Calculated properties

## orthorhombic CuScSb₂S₅ (space group Cmc2₁), antimony vacancy, Wyck. 4a, frac. coords. 0 0.35 0.78
r2SCAN+rVV10 with HSE06 band edges results
remark: further charges may be stable
(-1/+1) CTL above the VBM: 0.31 eV
(-1/+1) CTL below the CBM: 1.27 eV
(-3/-1) CTL above the VBM: 0.68 eV
(-3/-1) CTL below the CBM: 0.90 eV

## orthorhombic Co₂GeS₄ (space group Pmn2₁)
r²SCAN results
mean atomic volume: 20 A^3/atom

## monoclinic Cs₄HBrCl₂ (space group P2/m)
r2SCAN+rVV10 results
hole effective mass along b: 5.5 mₑ
m_h* at 2° from [10−1]: 29 mₑ

## tetragonal CaZr₂Co₂ (space group I4/mmm)
r2SCAN+rVV10 results
DOS within ~0.2 eV of E_F: 0.786 states/eV per atom

## orthorhombic lithium thioantimonate (Li₃SbS₄) (space group Pmn2₁)
r2SCAN+rVV10 results
G: 14 GPa
Young's modulus E: 36 GPa

## (201) cubic Nb₆AlSb surface (space group Pm-3)
GGA-PBEsol results
work function Φ: 4.1 eV

## ScPd9Te2 (space group P4/mmm)
r²SCAN results
EFG V_zz (Sc): 0.54 ×10²¹ V/m²
Sc-site field-gradient asymmetry parameter: 0.00
abs(C_Q) for Sc: 2.88 MHz
maximum scandium nuclear quadrupole resonance (NQR) frequency: 0.617 MHz
EFG V_zz (Te): 5.05 ×10²¹ V/m²
Te-site field-gradient asymmetry parameter: 0.00

## triclinic AgHgI₂ (space group P-1)
r2SCAN+rVV10 results
Ag 4d PDOS per atom integrated over occupied states: 9.9
barycentre of the filled part of the Ag 4d band referenced to the valence band edge E_v: -3.17 eV
Hg 5d PDOS per atom integrated over occupied states: 9.9
barycentre of the filled part of the Hg 5d band referenced to the valence band edge E_v: -6.32 eV
I 5p PDOS per atom integrated over occupied states: 5.5
barycentre of the filled part of the I 5p band referenced to the valence band edge E_v: -2.06 eV

## NiGaIO6 (space group P-31c)
r²SCAN results
mean Ni Bader volume: 9.3 Å^3
mean Ga Bader volume: 6.8 Å^3
mean I Bader volume: 8.4 Å^3
mean O Bader volume: 11.9 Å^3

## monoclinic Zr₃FeCu (space group C2/m)
GGA-PBEsol results
wavenumber of the lowest-lying optical phonon at the Brillouin zone centre (negative if imaginary): 62.87 cm-1

## tetragonal LiHg₂AlSe₄ (space group I-4)
GGA-PBEsol results
elastic modulus C13: 37.29 GPa
elastic modulus C33: 57.47 GPa
elastic modulus C44: 19.63 GPa
VRH Poisson's ratio: 0.345
longitudinal sound speed in the polycrystalline material: 3.267 km/s
S-wave velocity of the polycrystalline material: 1.591 km/s

## MgCu₂ (110) (Fd-3m)/BaSnO₃ (110) (Pm-3m) stack, coincidence cell 4
r2SCAN+rVV10 results
remark: this method failed a lab check: work of separation
work per unit area to separate the interface into two free surfaces: 2.03 J/m2

## cubic BiCoSe (space group P2₁3), substitutional iodine on the selenium site, defect formation energy minimized over growth conditions
r2SCAN with HSE06 band edges results
defect formation energy ΔH_D,q (q = +1, E_F = E_V): 1.19 eV
defect formation energy ΔH_D,q (q = 0, E_F = E_V): 1.97 eV

## monoclinic Ag₆AsPSe₈ (space group Pm)
r²SCAN results
unit-cell edge length a: 6.711 Å
b: 8.015 Å
c: 7.379 Å
calculated density: 5.794 g cm⁻³
mean distance to the closest neighbouring atom: 2.412 Å
interaxial angle β in the conventional cell: 90.01 deg

## ZrFePt6 (space group P4/mmm)
r²SCAN results
G: 97.3 GPa
Young's modulus E: 258 GPa
ν: 0.32
calculated density: 17.7 g cm⁻³
bulk modulus (K): 244 GPa
universal anisotropy: 0.43

## cubic BaSrTiRuO₆ (space group F-43m)
MS-PBEl results
magnetization M: 0.2 μB/atom

## amorphous O₀.₅₇₁₄In₀.₁₄₂₉Ga₀.₁₄₂₉Zn₀.₁₄₂₉, substitutional fluorine on the oxygen site, average over sites, Fermi level at the valence band maximum, referenced to the F₂ and O₂ molecules
HSE results
remark: this method failed its lab check; a learned potential made the glass; only 1 of 6 sites gave a value; the carrier often lies away from the defect
formation energy of the defect with charge 0: -0.07 eV

## PbSeO4 (space group P21/c)
r²SCAN results
remark: without LO-TO splitting
ω_max(Γ): 870 cm-1

## β-gallium(II) selenide (space group P6₃/mmc)
PET-OMat-S+D3(BJ) (machine-learned potential) results
remark: without LO-TO splitting
ω_max(Γ): 300 cm-1
measured: highest zone-centre phonon 306.4 cm⁻¹ (hexagonal layered (beta), single crystal, Raman scattering)

## orthorhombic Ge₂ZrTiO₈ (space group Cmm2)
GGA-PBEsol results
wavenumber of the lowest-lying optical phonon at the Brillouin zone centre (negative if imaginary): 42.57 cm-1

## trigonal BaCa₂Te₃ (space group P-3m1)
r2SCAN+rVV10 shifted to the HSE06 gap results
n(0): 2.41
high-frequency dielectric constant ε_∞: 5.80
589 nm refractive index: 2.60
Δn(λ → ∞): 0.017
birefringence Δn at 589 nm: 0.030
E_onset (direct absorption, α = 1/μm): 3.00 eV

## half-Heusler TiPtGe (space group F-43m), uniaxial strain ∥ [001]: +2%, transverse dimensions constant
GGA-PBEsol results
calculated minimum direct band gap: 1.735 eV

## SrCaPtAu (space group F-43m)
r²SCAN results
wavenumber of the lowest-lying optical phonon at the Brillouin zone centre (negative if imaginary): 49.53 cm-1
e-ph coupling constant: 0.364
electron mean free path (EMFP) at 300 K: 9.934 nm

## rhombohedral Rb₃USb₃Se₈ (space group R-3m)
r2SCAN+rVV10 results
effective hole mass parallel to the ab plane: 2.1 mₑ
effective mass of holes in the c direction: 46 mₑ